Simulation summary

DFT (r2SCAN) run on ordered Ge0.5Si0.5 [P-3m1] finished: isochoric heat capacity (50 K) = 4.2 J/(mol K), isochoric heat capacity (100 K) = 10.5 J/(mol K), isochoric heat capacity (200 K) = 18.3 J/(mol K), isochoric heat capacity (298 K) = 21.4 J/(mol K), isochoric heat capacity (600 K) = 24.0 J/(mol K), isochoric heat capacity (1000 K) = 24.6 J/(mol K)
a learned potential, harmonic, at constant volume, on a structure that the potential relaxed and DFT didn't run on Co1 Ge6 Na9 O18 [R3c] finished: harmonic heat capacity at 298 K by a learned potential = 646 J/(mol K)
DFT (r2SCAN) run on Mo-Ru compound MoRu5 [Cm] finished: energy above hull = 29 meV/atom, cohesive energy = 6.20 eV/atom, states at Fermi level = 0.81 per eV per atom, unenhanced Sommerfeld coefficient = 11.52 mJ/(mol K²), density = 12.04 g/cm³
DFT (r2SCAN) run on CuZn2F6 (copper zinc fluoride) [P2_1/c] finished: vibrational entropy (50 K) = 17.1 J/(mol K), vibrational entropy (100 K) = 62.1 J/(mol K), vibrational entropy (200 K) = 153.9 J/(mol K), vibrational entropy (298 K) = 226.8 J/(mol K), vibrational entropy (600 K) = 370.8 J/(mol K), vibrational entropy (1000 K) = 483.3 J/(mol K)
DFT (r2SCAN) run on Ca-Au-Zn compound Ca3AuZn3 [C2/m] finished: energy above hull = 51 meV/atom, cohesive energy = 2.43 eV/atom, states at Fermi level = 0.65 per eV per atom, unenhanced Sommerfeld coefficient = 10.64 mJ/(mol K²), density = 5.06 g/cm³, formation energy with spin-orbit coupling = -0.428 eV/atom
DFT (r2SCAN) run on Ac2IrHg [R-3m] finished: energy above hull = 0.0 meV/atom, cohesive energy = 4.35 eV/atom, states at Fermi level = 0.82 per eV per atom, unenhanced Sommerfeld coefficient = 7.76 mJ/(mol K²), density = 10.6 g/cm³, formation energy with spin-orbit coupling = -0.676 eV/atom
r²SCAN+rVV10 run on Hg2CrF2 (mercury chromium fluoride) [P4/mbm] finished: energy above hull = 177 meV/atom, cohesive energy = 2.89 eV/atom, states at Fermi level = 0.11 per eV per atom, unenhanced Sommerfeld coefficient = 1.30 mJ/(mol K²), density = 8.96 g/cm³, formation energy with spin-orbit coupling = -1.502 eV/atom
r²SCAN+rVV10 run on Tl3YSn2Se6 (thallium yttrium tin selenide) [C2/m] finished: energy above hull = 40 meV/atom, cohesive energy = 3.70 eV/atom, states at Fermi level = 0.50 per eV per atom, unenhanced Sommerfeld coefficient = 14.3 mJ/(mol K²), density = 7.01 g/cm³, formation energy with spin-orbit coupling = -0.781 eV/atom
PBEsol+DMFT run on V2H (vanadium hydride) [C222] finished: electronic heat capacity coefficient γ = 6.525 mJ/(mol K²) [lab value: VH0.5 (alloy): Sommerfeld coefficient = 4.54 mJ/(mol K²)]
r²SCAN+rVV10 run on As1 Ge1 P1 Si1 [P3m1] finished: isochoric heat capacity (50 K) = 19.2 J/(mol K), isochoric heat capacity (100 K) = 44.8 J/(mol K), isochoric heat capacity (200 K) = 75.2 J/(mol K), isochoric heat capacity (298 K) = 86.8 J/(mol K), isochoric heat capacity (600 K) = 96.0 J/(mol K), isochoric heat capacity (1000 K) = 98.4 J/(mol K)
DFT (r2SCAN) run on YIrP (yttrium iridium phosphide) [I4_1md] finished: energy above hull = 15 meV/atom, cohesive energy = 6.22 eV/atom, states at Fermi level = 0.46 per eV per atom, unenhanced Sommerfeld coefficient = 3.24 mJ/(mol K²), density = 9.26 g/cm³, formation energy with spin-orbit coupling = -1.338 eV/atom
PBEsol+DMFT run on Mg-Ni compound MgNi [P4/mmm] finished: electronic heat capacity coefficient γ = 3.362 mJ/(mol K²)
PBEsol+DMFT run on Ni-Cu compound NiCu5 [P-3m1] finished: electronic heat capacity coefficient γ = 8.910 mJ/(mol K²)
PBEsol+DMFT run on Nb-Mn-Fe compound Nb4Mn3Fe [Pmmm], -0.8% (010) biaxial strain finished: electronic heat capacity coefficient γ = 21.968 mJ/(mol K²)
r²SCAN+rVV10 run on Na2UZr2Se6 [C2/m] finished: energy above hull = 30 meV/atom, cohesive energy = 4.87 eV/atom, states at Fermi level = 0.33 per eV per atom, unenhanced Sommerfeld coefficient = 8.7 mJ/(mol K²), density = 5.60 g/cm³, formation energy with spin-orbit coupling = -1.548 eV/atom
PBEsol+DMFT run on Pd-Ni-Au-In compound PdNi2AuIn2 [Cmmm] finished: electronic heat capacity coefficient γ = 10.638 mJ/(mol K²)
DFT (r2SCAN) run on Ti2NbRh2Al5 [P4/mbm] finished: energy above hull = 76 meV/atom, cohesive energy = 5.15 eV/atom, states at Fermi level = 0.27 per eV per atom, unenhanced Sommerfeld coefficient = 6.3 mJ/(mol K²), density = 5.62 g/cm³
DFT (r2SCAN) run on Zr4GaC2 [Cmcm] finished: isochoric heat capacity (50 K) = 25.9 J/(mol K), isochoric heat capacity (100 K) = 76.3 J/(mol K), isochoric heat capacity (200 K) = 126.7 J/(mol K), isochoric heat capacity (298 K) = 148.4 J/(mol K), isochoric heat capacity (600 K) = 167.3 J/(mol K), isochoric heat capacity (1000 K) = 171.5 J/(mol K)
PET-OMAD-S (machine-learned potential) run on SrWO4 (strontium tungsten oxide) [P2/c] finished: lowest optical phonon at the zone centre (negative if imaginary) = 74.10 cm⁻¹, mean linear thermal expansion coefficient at 300 K = 14.29 10⁻⁶/K, mean Grüneisen parameter at 300 K = 1.439, heat capacity at constant pressure at 300 K = 117.00 J/(mol K), entropy at 298.15 K = 132.90 J/(mol K) [lab value: SrWO4 (I41/a): linear thermal expansion coefficient = 18.78 10⁻⁶/K (along c, 303.15 to 773.15 K, dilatometry), heat capacity = 125.5 J/(mol K) (298 K); SrWO4 (tetragonal, I41/a): standard entropy = 138 J/(mol K) (298 K)]
DFT (r2SCAN) run on V2RuRh [C2/m] finished: energy above hull = 5 meV/atom, cohesive energy = 5.65 eV/atom, states at Fermi level = 0.44 per eV per atom, unenhanced Sommerfeld coefficient = 4.20 mJ/(mol K²), density = 9.43 g/cm³
DFT (r2SCAN) run on Ti-Sn compound Ti5Sn3 [P6_3/mcm] finished: energy above hull = 0.0 meV/atom, cohesive energy = 4.54 eV/atom, states at Fermi level = 0.67 per eV per atom, unenhanced Sommerfeld coefficient = 12.72 mJ/(mol K²), density = 6.51 g/cm³, formation energy with spin-orbit coupling = -0.389 eV/atom
PET-MAD, harmonic, on a structure that the potential relaxed and DFT didn't run on Ga3O4 (gallium oxide) [C2/m] finished: ratio of the lowest phonon gap's upper edge to its lower (1 if there is no gap) by a learned potential = 1, zero-point energy by a learned potential = 69.8 meV per atom, vibrational entropy at 298 K by a learned potential = 127.4 J/(mol K)
r²SCAN+rVV10 run on FeNbTe5 [Cmcm] finished: energy above hull = 37 meV/atom, cohesive energy = 3.73 eV/atom, states at Fermi level = 0.30 per eV per atom, unenhanced Sommerfeld coefficient = 4.90 mJ/(mol K²), density = 6.86 g/cm³, formation energy with spin-orbit coupling = -0.265 eV/atom
PBEsol+DMFT at 600 K with a fixed double counting run on C54-TiSi2 finished: magnetic ions' share of the states at the poorer edge of the gap by DMFT, taken as 0 if there is no gap or a wide band sets it = 0.00 %, electronic heat capacity coefficient by DMFT = 2.94 mJ/(mol K²) [lab value: Sommerfeld coefficient = 3.36 mJ/(mol K²) (from 1.6 to 22 K, from the heat capacity, on a single crystal)]